Computed values

Task: estimate the HSE06 result for magnesium vanadium oxide (MgV2O4) in P1, No. 1.
Answer: largest magnitude of the magnetisation integrated over one V-centred atomic sphere 1.53 μ_B
Experiment gives MgV2O4 (tetragonally distorted spinel, I-4m2) an ordered moment of 0.47 μB (for V, neutron diffraction).